Calculated properties

crystal  space group  case  theory  remark  result  measured
FeMgGe$_{2}$O$_{6}$  P2$_{1}$/c, no. 14  -  r2SCAN+U  -  net moment 0.00 μB/atom  -
Y$_{5}$La$_{11}$O$_{24}$  C2, no. 5  -  r²SCAN  -  elastic constant (C46) -0.4 GPa  -
AcNaOBr$_{2}$  P4/nmm, no. 129  -  r2SCAN+rVV10  -  volume 24.9 Å³/atom  -
PtMgSr$_{3}$O$_{6}$  R$\bar{3}$c, no. 167  lithium at the strontium position, under the most favorable growth conditions for the defect  r2SCAN with HSE06 band edges  further charges may be stable  formation energy with Fermi level at valence band top (charge 0) 1.65 eV; formation energy with Fermi level at valence band top (charge -1) 2.52 eV  -
2H-WSe2  P63/mmc  +1.5% shear strain between [11-20] and [0001]  HSE06+D3  -  calculated smallest direct gap 2.038 eV; energy relative to the unstrained cell 0.204 meV/atom; shear stress 0.222 GPa  unstrained WSe2 (2H, P63/mmc): smallest direct gap = 1.78 eV (single crystal, 117 K, A exciton series limit, n = 2 to 5, thickness above 200 nm, exciton absorption series)
BiCa$_{2}$  I4/mmm, no. 139  at T = 600 K  r2SCAN+rVV10  -  frequency below which heat is carried in 100 nm grains (50%) 49 cm-1; frequency below which heat is carried in 100 nm grains (90%) 191 cm-1  -
AlCrS3  Cmc21  at 300 K  r2SCAN+rVV10  -  lattice thermal conductivity 22 W/(m K); isotopically pure lattice thermal conductivity 23 W/(m K); lattice thermal conductivity in 100 nm grains 11 W/(m K); lattice thermal diffusivity 12 mm²/s; isochoric heat capacity 1.83 MJ/(m³ K); heat capacity weighted anharmonic linewidth percent of frequency 0.56  -
WAcN$_{3}$  Pca2$_{1}$, no. 29  -  HSE06  -  volume 13.4 Å³/atom  -
ZnRhY$_{3}$  Fmmm, no. 69  -  r²SCAN  -  resistivity times mean free path along worst axis 38.5 ×10⁻¹⁶ Ω m²  -
In$_{5}$Ag$_{3}$  P6$_{3}$/mcm, no. 193  -  r²SCAN  -  unscreened plasma energy of free electrons 6.27 eV; least unscreened plasma energy over polarisations 5.52 eV; lowest plasmon 10.27 eV; plasmonic quality −ε1/ε2 at 633 nm 1.8; sunlight absorbed by an opaque piece 14 %; daylight through a 10 nm film 17 %  -
Gd2S3-type Y2O3  Pnma  Mg on Y's site, site 4c at 0.18 0.25 0.2  r2SCAN with HSE06 band edges  -  emission width at 300 K (electron capture at charge 0) 0.74 eV  -
a-Ge$_{26}$Te$_{16}$S$_{58}$  -  -  r2SCAN+rVV10  a learned potential made the glass  density 3.276 g/cm³; Young's modulus 15.844 GPa; mean coordination 2.537; mean bond length 2.300 Å; formation energy -0.205 eV/atom  -
UAgBr$_{5}$  C2/c, no. 15  -  r2SCAN+rVV10  -  sizes of spin moments (with spin-orbit coupling, U) 1.83 μB; net spin moment (with spin-orbit coupling) 1.89 μB per formula unit  -
Cu$_{2}$CeMg  P6$_{3}$/mmc, no. 194  -  r²SCAN  -  energy of formation -0.08 eV/atom  -
Ca2TiSnO6  P21/c  -  r²SCAN  -  volume 11.8 Å³/atom  -
BiTeO$_{4}$  C2, no. 5  -  r²SCAN  -  strongest infrared line 328 cm-1; strongest infrared line's intensity 480 km/mol; total infrared intensity 6411 km/mol; highest polar longitudinal frequency 741 cm-1  -
C$_{2}$H$_{6}$N$_{2}$O$_{2}$  P2$_{1}$/c, no. 14  -  r2SCAN+rVV10  -  electron density of states mass 2.5 m_e; effective density of conduction states at 300 K 9.7e+19 per cm³; distance to the next conduction band 0.15 eV; hole mass 4.2 m_e; hole density of states mass 4.8 m_e; effective density of valence states at 300 K 2.6e+20 per cm³  -
orthorhombic perovskite VCaO$_{3}$  -  -  r²SCAN  -  width of the clear window above the lowest plasmon 1.55 eV; width of the hyperbolic range of photon energy 0.00 eV; chroma C* 15; lightness L* 45.4; redness a* -1; yellowness b* -15  -
AuPd$_{6}$Sb$_{2}$  C2/m, no. 12  -  r²SCAN  -  mean Bader basin volume (Pd) 16.1 Å³; mean Bader basin volume (Au) 18.8 Å³; mean Bader basin volume (Sb) 17.5 Å³  -
Ga$_{4}$Ca$_{3}$O$_{9}$  Cmm2, no. 35  -  r2SCAN+rVV10  -  hydrostatic piezoelectric coefficient 1.2 pC/N; least principal strain coefficient in a field along the polar axis -0.8 pC/N; largest piezoelectric shear coefficient 7.3 pC/N; largest coupling of a shear thickness vibration 2.2 %  -
CdHgTe$_{2}$(100) slab  Pna2$_{1}$, no. 33  -  r2SCAN+rVV10  -  surface energy 0.27 J/m2  -
Li$_{2}$MnSiO$_{7}$C  P2$_{1}$/m, no. 11  -  r2SCAN+U  -  net moment 0.00 μB/atom  -
AgCuZnGeTe4  I-4  -0.75% biaxial strain in the (001) plane  PBEsol  -  calculated band gap 0.00 eV  -
Ba2MnHfO6  Fm-3m  -  r2SCAN+U  -  highest phonon frequency 748 cm-1; mean phonon frequency 313 cm-1; Debye temperature of the mean phonon frequency 600 K; widest phonon gap 107 cm-1; zero point energy 58.2 meV/atom; isochoric specific heat at 298 K 0.334 J/(g K)  -
C$_{8}$H$_{7}$N$_{5}$O$_{2}$  P$\bar{1}$, no. 2  -  r2SCAN+rVV10  -  volume 9.9 Å³/atom  volume = 10.39 Å³/atom (173 K, diffraction)
Hf3Sn  Pm-3m  -  PBEsol  -  density 13.01 g/cm³; mean distance to the nearest neighbour 3.090 Å; lattice constant a 4.370 Å; mean distance from the Hf site to its 12 nearest neighbours 3.090 Å  -
AlGaInPt$_{2}$  P3m1, no. 156  -  r2SCAN+rVV10  -  volume 17.2 Å³/atom  -
ReMgLi$_{4}$O$_{6}$  C2, no. 5  -  r²SCAN  -  largest spin moment within a sphere 0.42 μB  -
RhY$_{4}$S$_{3}$  Cmmm, no. 65  -  r²SCAN  -  absorption of a small sphere in water (400 to 700 nm) 19 μm²/μm³; absorption of a small sphere in water (700 to 1350 nm) 15 μm²/μm³  -
SnRh$_{8}$La$_{3}$  R3m, no. 160  -  r²SCAN  -  states at the Fermi level per eV per atom of its element (La 5d) 0.35; states at the Fermi level per eV per atom of its element (La 4f) 0.053; states at the Fermi level per eV per atom of its element (Rh 4d) 0.79; states at the Fermi level per eV per atom of its element (Sn 5s) 0.086; states at the Fermi level per eV per atom of its element (Sn 5p) 0.25  -
AcLi$_{3}$As$_{2}$  P$\bar{3}$m1, no. 164  -  HSE06  -  calculated band gap 1.10 eV  -
Bi$_{2}$Rh  P2$_{1}$/c, no. 14  p-type carriers  HSE06 with spin–orbit coupling  -  Seebeck coefficient at 600 K (doping 1e+18 per cm³) 15 μV/K; Seebeck coefficient at 600 K (doping 1e+19 per cm³) 19 μV/K; Seebeck coefficient at 600 K (doping 1e+20 per cm³) 57 μV/K; Seebeck coefficient at 600 K (doping 1e+21 per cm³) 88 μV/K  -